DFT results

- SnGaMgS4 [Imma, #74], Sn-119 Mossbauer data: r²SCAN isomer shift against CaSnO3 or SnO2 (Sn) 2.56 mm/s, quadrupole splitting (Sn) 0.15 mm/s, field gradient Vzz (Sn) -1.75 ×10²¹ V/m², field gradient's asymmetry (Sn) 0.36
- In3La [P6_3/mmc, #194]: r²SCAN resistivity times mean free path along worst axis 26.0 ×10⁻¹⁶ Ω m²
- MnZrB4 [Pbam, #55]: r²SCAN volume 8.9 Å³ per atom
- ZnLaGe2Si [I4mm, #107]: PBEsol lowest optical phonon at the zone centre (negative if imaginary) 73.55 cm⁻¹
- CoCuAs [P4/nmm]: r²SCAN absorption of a small sphere in water (400 to 700 nm) 17 μm²/μm³, absorption of a small sphere in water (700 to 1350 nm) 6.1 μm²/μm³
- Co3GeN [Cmcm, #63]: r²SCAN electrons per atom (filled shells, N 2p) 4.2, band centre from the Fermi level (filled shells, N 2p) -6.54 eV
- ZrHf2Se2Te4 [P3m1, #156], -1.6% uniaxial strain along [11-20]: HSE06+D3(BJ) volume 26.4 Å³ per atom
- Zn2Pb3Se2Te3 [Immm, #71]: HSE06 calculated band gap 0.38 eV
- MgTe [R-3m]: r²SCAN+rVV10 hole mass (in the ab plane) 3.4 m_e, hole mass (along c) 0.30 m_e
- PtPd2Y3 [P2_1/m, #11]: r²SCAN volume 22.2 Å³ per atom
- ZnY2Si [Amm2, #38], on the lattice of Y2ZnAl: r²SCAN density of states within about 0.2 eV of the Fermi level 1.021 states/eV per atom, mean Fermi velocity 2.669 10⁵ m/s, Drude plasma energy (mean over directions) 3.259 eV, resistivity times mean free path, ρλ (mean over directions) 14.54 10⁻¹⁶ Ω m²
- CuPd6 [R-3, #148]: HSE06 formation energy -0.06 eV per atom
- ZnFe6 (10-14) surface [R-3m, #166]: r²SCAN surface energy 2.36 J/m²
- aragonite-type PbCO3, Bi(Pb) defect: r²SCAN with HSE06 band edges (remark: further charges may be stable) transition level above valence band (+1/0) 3.43 eV, transition level below conduction band (+1/0) 1.20 eV
- Ta3SeI7 [P6_3mc, #186]: r²SCAN+rVV10 mean Bader charge (Ta) 1.34 e, mean Bader charge (Se) -0.79 e, mean Bader charge (I) -0.46 e
- PaMn2BiO8 [I-4m2, #119]: r²SCAN+U electron density of states mass 10 m_e, effective density of conduction states at 300 K 8.2e+20 per cm³, distance to the next conduction band of its spin 0.04 eV, hole mass 1.8 m_e, hole density of states mass 2.5 m_e, effective density of valence states at 300 K 9.7e+19 per cm³
- La8As3Te4S [R-3m, #166]: r²SCAN+rVV10 interband ε2 (3 eV) 5.4, interband ε2 (5 eV) 8.5
- IrZrGe2 [Immm, #71]: r²SCAN reflectance (450 nm) 48 %, reflectance (550 nm) 50 %, reflectance (633 nm) 49 %, reflectance (650 nm) 48 %
- AmK2P4O12 [I-4, #82]: r²SCAN shifted to the HSE06 gap calculated onset above band gap 1.50 eV, onset of direct absorption at 10 per μm 3.72 eV, direct absorption at 589 nm 0.044 per μm, efficiency of an ideal solar cell 0.5 μm thick by direct absorption 4.6 %
- Fm-3m Al(110) on R-3m Ba3V2O8(01-12), fit 3: r²SCAN+rVV10 with HSE06 band edges (remark: this method failed a lab check: a barrier's change between two metals on one substrate) electron barrier 0.529 eV, hole barrier 4.81 eV
- ScAgTe2 [I-42d, #122]: PET-OMat-S (machine-learned potential) elastic constant C44 3.62 GPa, Poisson's ratio (Hill average) 0.458, longitudinal speed of sound in a polycrystal 2.818 km/s, transverse speed of sound in a polycrystal 0.786 km/s, elastic Debye temperature 81.92 K
- Au6Sr5 [Cmmm, #65]: r²SCAN states at Fermi level with spin-orbit coupling 0.43 per eV per atom
- CrTiAs (10-10) surface [P-62m, #189], 11.4 Å film: r²SCAN (remark: doubtful) magnetic moment 0.53 μB per atom
- A15 V3Si [Pm-3n, #223]: r²SCAN Poisson's ratio (Hill average) 0.427, longitudinal speed of sound in a polycrystal 6.512 km/s, transverse speed of sound in a polycrystal 2.320 km/s, elastic Debye temperature 335.2 K; vs lab value: Poisson's ratio = 0.298, longitudinal speed of sound = 7.12 km/s (by ultrasound), transverse speed of sound = 3.82 km/s (by ultrasound), Debye temperature = 501 K (calorimetric)
- alpha-AlF3 [R-3c, #167], Ge(Al) defect: r²SCAN with HSE06 band edges (remark: further charges may be stable) emission width at 300 K (hole capture at charge -1) 0.96 eV
- VO [Pmmn, #59], temperature: 300, grain: 20, mass of: O, mass: 4.0: Boltzmann equation in the hybrid HSE06, with O's mass set to 4 (remark: without scattering by spins) lattice thermal conductivity along b at 300 K by the Boltzmann equation in HSE06, with one element's mass changed 120.44 W/(m K), lattice thermal conductivity along c at 300 K by the Boltzmann equation in HSE06, with one element's mass changed 86.48 W/(m K), mean lattice thermal conductivity in grains of 20 nm at 300 K by the Boltzmann equation in HSE06, with one element's mass changed 19.64 W/(m K)
- Nb2V3Fe [R-3m], +1.6% biaxial strain in the (0001) plane, other dimensions held: r²SCAN (remark: doubtful) energy relative to the unstrained cell 9.746 meV/atom
- P-4m2 AlInP2(001) [zincblende (100)] on Pca21 CoAsS(010): r²SCAN+rVV10 with HSE06 band edges valence offset (film less substrate) 0.233 eV, conduction offset (film less substrate) 0.635 eV
- Li2CdSiS4 [Pmn21], electrons: HSE06 + spin-orbit coupling Seebeck coefficient at 900 K (doping 1e+18 per cm³) -501 μV/K, Seebeck coefficient at 900 K (doping 1e+19 per cm³) -307 μV/K, Seebeck coefficient at 900 K (doping 1e+20 per cm³) -142 μV/K
- amorphous Ta64Si30Te6 oxide: r²SCAN+rVV10 (remark: a learned potential made the glass) density 5.87 g/cm³
- InSiTe3 [P-31m, #162], I(Te) defect: r²SCAN+rVV10 with HSE06 band edges (remark: further charges may be stable) transition level above valence band (+1/0) 0.94 eV, transition level below conduction band (+1/0) 0.02 eV
- CuPd8P2 [C2/m, #12]: r²SCAN states at the Fermi level per eV per atom of its element (Pd 4d) 0.30, states at the Fermi level per eV per atom of its element (Cu 3d) 0.27, states at the Fermi level per eV per atom of its element (P 3p) 0.46